Sb2TeSe2 (R3m, #160), conduction electrons by HSE06 with spin–orbit coupling -> S at carrier concentration 1e+18 cm⁻³ and T = 300 K -292 μV K⁻¹, S at carrier concentration 1e+19 cm⁻³ and T = 300 K -116 μV K⁻¹, S at carrier concentration 1e+20 cm⁻³ and T = 300 K -48 μV K⁻¹
MgAgAu2 (I-4m2, #119) by r²SCAN -> Ag 4d partial density of states at the Fermi level per eV per Ag atom 0.046, Au 5d partial density of states at the Fermi level per eV per Au atom 0.058
AgVF5 (C2/c, #15) by r2SCAN+U shifted to the HSE06 gap -> index of refraction at 589 nm for light polarized 3° from the c-axis 1.61, b-axis refractive index at 589 nm 1.76, refractive index n for 589 nm light polarised nearly normal to the b–c plane 1.96
Ba2SrSb2 (P-3m1, #164) by vdW-DF2 -> mh* (harmonic average over directions) 0.283 m0
Fe6GaAl (P4/mmm, #123) by r²SCAN -> modulus of rigidity 52.5 GPa, elastic modulus 143 GPa, ν 0.36, ρ 7.42 g/cm^3, bulk modulus −V(∂P/∂V) 173 GPa, AU 16
AgMnAsS3 (P4_322, #95) by r²SCAN -> principal component of the electric field gradient at the silver site -5.02 ×10²¹ V/m², asymmetry parameter of the electric field gradient at Ag 0.94, principal component of the electric field gradient at the arsenic site -16.8 ×10²¹ V/m², asymmetry parameter of the electric field gradient at As 0.31, magnitude of CQ(As) 126 MHz, highest nuclear quadrupole resonance frequency of arsenic 64.1 MHz
Ti3VPd12 (P4/mmm, #123) by r²SCAN -> principal component of the electric field gradient at the vanadium site 1.13 ×10²¹ V/m², asymmetry parameter of the electric field gradient at V 0.00, magnitude of CQ(V) 1.42 MHz, highest nuclear quadrupole resonance frequency of vanadium 0.303 MHz
YIr3Si7 (R-3c) by r²SCAN -> position of the reflectivity dip 580 nm, reflectivity at the dip wavelength 45 %
LaPtCrO6 (P-31c, #163) by r²SCAN -> electron density-of-states effective mass 5.8 m0, effective density of states for electrons at room temperature 3.5e+20 cm^-3, energy of the next same-spin conduction band above the lowest conduction band 0.00 eV, mh* 5.1 m0, hole DOS effective mass 7.2 m0, valence band effective density of states Nv at room temperature 4.9e+20 cm^-3
Ag3Cu2Al2 (R3m, #160), (11-20)-oriented surface, 4.2 Å thick film by r²SCAN -> mean distance to the closest neighbouring atom 2.591 angstrom, slab thickness between the outermost nuclei 2.932 angstrom, shortest interatomic distance d_min 2.324 angstrom
InGaO3 (P6_1, #169), uniaxial strain ε = -3% along [0001] by r²SCAN -> cell volume per atom 15.8 Å^3/atom; vs experimental value: unstrained InGaO3 (P63/mmc): volume 11.42 Å³/atom (diffraction)
amorphous Si20Sb8Te72 by a learned potential -> mass density 4.887 g/cm^3, number density of atoms 27.446 atoms/nm³, mean coordination number 2.599
Ba2NBr (R-3m) by r2SCAN+rVV10 -> electron effective mass in the ab plane 0.53 m0, c-axis electron effective mass 0.66 m0
Sc7Ag2Te2 (Imm2, #44) by r²SCAN -> n(Sc 3d) per atom summed over filled states 1.9, occupied Sc 3d band center relative to the Fermi level -1.46 eV, n(Ag 4d) per atom summed over filled states 9.7, occupied Ag 4d band center relative to the Fermi level -5.56 eV, n(Te 5s) per atom summed over filled states 1.7, occupied Te 5s band center relative to the Fermi level -12.71 eV
Ba3As4 (Fdd2, #43) by r2SCAN+rVV10 -> K/μ 1.90, longitudinal sound velocity vL 3.50 km s⁻¹, vt 1.95 km s⁻¹, average acoustic velocity 2.17 km s⁻¹, Debye characteristic temperature 202 K, κ_min 0.40 W/mK
NiAu (P4/nmm, #129) by GGA-PBEsol -> lowest zone-center optical phonon frequency (negative if imaginary) 77.20 cm-1
Ti3MoGa2 (Cmmm, #65) by r²SCAN -> cell volume per atom 15.6 Å^3/atom
Ca2OSe (I-42d, #122) by PET-OMat-S (machine-learned potential) -> lowest zone-center optical phonon frequency (negative if imaginary) 68.58 cm-1
Ba3B6O11F2 (P2_1, #4) by r²SCAN -> powder SHG coefficient 0.92 pm/V, maximum SHG coefficient d for parallel pump and harmonic polarizations 1.36 pm/V, Miller's delta 0.170 pm/V
Sr2Cu4ZnGa3 (P-4m2) by r²SCAN -> heat of formation -0.27 eV atom⁻¹
huntite-type YFe3(BO3)4 (R32, #155) by r2SCAN+U shifted to the HSE06 gap -> direct absorption edge (α = 1 μm⁻¹) 3.90 eV, computed absorption onset energy minus bandgap 0.11 eV, direct absorption edge (α = 10 μm⁻¹) 4.19 eV, direct optical absorption coefficient α at λ = 589 nm 0.00 per μm, theoretical maximum power conversion efficiency of a 0.5 μm thick solar cell from direct absorption 0.1 %
F-43m ZnS (111)A/P-3m1 Er2O2Se (0001) interface by r2SCAN+rVV10 with HSE06 band edges (remark: 4f levels left out) -> valence band step from Er2O2Se to ZnS -0.60 eV, conduction band step from Er2O2Se to ZnS -0.17 eV
CoSc7Br12 (R-3) by r2SCAN+rVV10 shifted to the HSE06 gap -> computed absorption onset energy minus bandgap 0.04 eV, direct absorption edge (α = 10 μm⁻¹) 0.86 eV, direct optical absorption coefficient α at λ = 589 nm 18 per μm, theoretical maximum power conversion efficiency of a 0.5 μm thick solar cell from direct absorption 14.7 %
NbSe2 (P6_3/mmc, #194) by optB86b-vdW -> average DOS within approximately ±0.4 eV of the Fermi level 0.636 states/eV per atom
NaCrVO5 (C2/c, #15) by r2SCAN+U -> ΔE to next VB (same spin) 0.00 eV
alpha-MgH2 (P4_2/mnm, #136) by HSE06+D3 -> computed Eg (direct) 5.93 eV
InScZnO4 (R3m, #160), biaxial ε∥ = -2%, (0001) plane by GGA-PBEsol -> mh* (harmonic average over directions) 1.572 m0, strain-induced change in total energy 11.64 meV/atom, average in-plane normal stress (+ tensile, − compressive) -7.272 GPa
Cd3BeS4 (I-42m, #121), point defect Li_{Be} by r2SCAN with HSE06 band edges -> transition level ε(+1/-1) measured from the VBM 0.33 eV, transition level ε(+1/-1) measured down from the CBM 2.38 eV
GaAlAsBi (P3m1, #156) by GGA-PBEsol -> heat of formation -0.09 eV atom⁻¹
PbNa2GeO4 (I222) by MACE-MPA-0 (machine-learned potential) -> lowest zone-center optical phonon frequency (negative if imaginary) -153.5 cm-1
Ag3In2(PO4)3 (C2/c) by r2SCAN shifted to the HSE06 gap -> long-wavelength index of refraction 1.79, electronic dielectric constant 3.22, index of refraction at 589 nm 1.82, long-wavelength birefringence 0.023, birefringence (λ = 589 nm) 0.026, Abbe number Vd 48
Ni3Te2Se4 (C2/m, #12) by r²SCAN -> elastic stiffness constant C11 136 GPa, elastic stiffness constant C12 38.5 GPa, elastic stiffness constant C13 42.0 GPa, elastic stiffness constant C22 141 GPa, elastic stiffness constant C23 46.9 GPa, elastic stiffness constant C33 126 GPa